Computed values

When HfTe (P-6m2) is calculated with DFT (PBEsol), the incompressibility is 112 GPa. When Ti3SnC2 MAX phase (P63/mmc) is calculated with r2SCAN meta-GGA, the incompressibility is 170 GPa. We ran r²SCAN+rVV10 on amorphous Al61Mg17B14Si8 oxynitride with 12% N (remark: a learned potential made the glass) and found that its harmonic lattice specific heat CV at 100 K is 0.244 J/(g K), its harmonic lattice specific heat CV at 150 K is 0.421 J/(g K), its harmonic lattice specific heat CV at 200 K is 0.575 J/(g K), its harmonic lattice specific heat CV at 250 K is 0.703 J/(g K), its harmonic lattice specific heat CV at 300 K is 0.806 J/(g K) and its harmonic lattice specific heat CV at 400 K is 0.953 J/(g K). When MgHgSe2 (Pna2_1) is calculated with r²SCAN+rVV10, the elastic stiffness constant C11 is 71.4 GPa, the elastic stiffness constant C12 is 44.0 GPa, the elastic stiffness constant C13 is 37.5 GPa, the elastic stiffness constant C22 is 70.0 GPa, the elastic stiffness constant C23 is 37.2 GPa and the elastic stiffness constant C33 is 83.7 GPa. When CaRhRuO6 (P-31c) is calculated with r2SCAN meta-GGA, the electron DOS mass mde is 3.9 m₀, the CB effective density of states at 300 K is 2e+20 cm⁻³, the separation between the lowest conduction band and the next one of the same spin is 0.00 eV, the effective mass of holes is 8.3 m₀, the hole DOS effective mass is 16 m₀ and the NV (300 K) is 1.6e+21 cm⁻³. We ran r2SCAN meta-GGA on CaFeCoAs2 (I-4m2) and found that its total magnetic moment per atom is 0.0 Bohr magnetons per atom. We ran r²SCAN+rVV10 on Ba4AsS2 (Cmcm) and found that its mean Ba Bader volume is 31.8 Å^3, its mean As Bader volume is 50.0 Å^3 and its mean S Bader volume is 37.0 Å^3. We ran HSE06 hybrid DFT on K4Na2TeO6 (P2_1/c) and found that its calculated band gap is 4.1 eV. We ran r²SCAN+rVV10 on Cu2Ga2Te3Se (C2) and found that its root-mean-square displacement of Cu along one axis at 298 K is 0.124 Å, its root-mean-square displacement of Ga along one axis at 298 K is 0.106 Å, its root-mean-square displacement of Te along one axis at 298 K is 0.099 Å and its root-mean-square displacement of Se along one axis at 298 K is 0.099 Å. We ran r2SCAN meta-GGA on UTcC2 (Pnma) and found that its elastic stiffness constant C11 is 426 GPa, its elastic stiffness constant C12 is 148 GPa, its elastic stiffness constant C13 is 202 GPa, its elastic stiffness constant C22 is 378 GPa, its elastic stiffness constant C23 is 182 GPa and its elastic stiffness constant C33 is 474 GPa. When the (001) surface plane of HfZr2N4 (Cmcm) (differently terminated) is calculated with r2SCAN meta-GGA (remark: may be polar), the E_surf is 1.7 J m-2. When an oxygen vacancy defect next to the hydrogen interstitial (v_O–H_i) in bixbyite Sc2O3 is calculated with r2SCAN meta-GGA, the complex binding energy for (v_O-H_i) (q = +3) from v_O (q = +2) + H_i (q = +1) (energy cost of separating the pair) is -0.34 eV and the complex binding energy for (v_O-H_i) (q = -1) from v_O (q = 0) + H_i (q = -1) (energy cost of separating the pair) is 0.30 eV. When RuHBrCl6 (C2) is calculated with r²SCAN+rVV10, the ΔE_hull is 43 meV/atom, the atomisation energy per atom is 2.61 eV per atom and the crystal density is 2.86 g/cc. We ran r2SCAN meta-GGA on Mg2Cd3S3Se2 (R3m) and found that its calculated lowest direct bandgap is 1.462 eV. When amorphous 63.3In2O3-13SnO2-23.7ZnO (mol%) is calculated with r²SCAN+rVV10 (remark: a learned potential made the glass; this method failed its lab check; its conductivities tend to be low), the Allen–Feldman thermal conductivity κAF at 300 K is 0.820 W/m-K and the thermal diffusivity (300 K) is 0.322 mm²/s. We ran r2SCAN meta-GGA on Th2S3 (Pnma) and found that its average volume per atom is 23 A^3/atom. In experiments on Th2S3 (Pnma), the volume is 23.61 Å³/atom (diffraction).